Computed values

| Crystal | Symmetry | Theory | Result | lab value |
|---|---|---|---|---|
| MgHg2Se2S | Cmc2_1, No. 36 | r2SCAN+rVV10 | elastic constant (C44) 12.1 GPa; elastic constant (C55) 11.3 GPa; elastic constant (C66) 13.5 GPa | - |
| Y2Ir4AlGe3 | P-4m2 | DFT-r2SCAN | elastic constant (C11) 207 GPa; elastic constant (C12) 161 GPa; elastic constant (C13) 145 GPa; elastic constant (C33) 235 GPa; elastic constant (C44) 49.3 GPa; elastic constant (C66) 60.5 GPa | - |
| Ti2O2F3 | Cc, No. 9 | r2SCAN+U | elastic constant (C44) 107 GPa; elastic constant (C55) 35.4 GPa; elastic constant (C66) 36.8 GPa; elastic constant (C15) 6.0 GPa; elastic constant (C25) -16.5 GPa; elastic constant (C35) -22.7 GPa | - |
| hafnium titanium gold nitride (Hf2TiAuN) | P4/mmm, No. 123 | DFT-r2SCAN | elastic constant (C11) 353 GPa; elastic constant (C12) 101 GPa; elastic constant (C13) 99.1 GPa; elastic constant (C33) 371 GPa; elastic constant (C44) 80.2 GPa; elastic constant (C66) 91.8 GPa | - |
| strontium zinc tin nitride (Sr2ZnSnN) | P2_1/m, No. 11 | r2SCAN+rVV10 | elastic constant (C46) 1.1 GPa | - |
| Ba2MnZrSe5 | Cmc21 | r2SCAN+rVV10 | elastic constant (C44) 19.1 GPa; elastic constant (C55) 31.3 GPa; elastic constant (C66) 27.9 GPa | - |
| Co | Fm-3m | DFT-r2SCAN | elastic constant (C11) 287 GPa; elastic constant (C12) 176 GPa; elastic constant (C44) 167 GPa | C11 225 GPa (298 K), C12 160 GPa (298 K), C44 92 GPa (298 K) |
| thulium nickel germanide (TmNiGe2) | Cmcm, No. 63 | DFT-r2SCAN | elastic constant (C11) 152 GPa; elastic constant (C12) 86.7 GPa; elastic constant (C13) 76.7 GPa; elastic constant (C22) 174 GPa; elastic constant (C23) 121 GPa; elastic constant (C33) 146 GPa | - |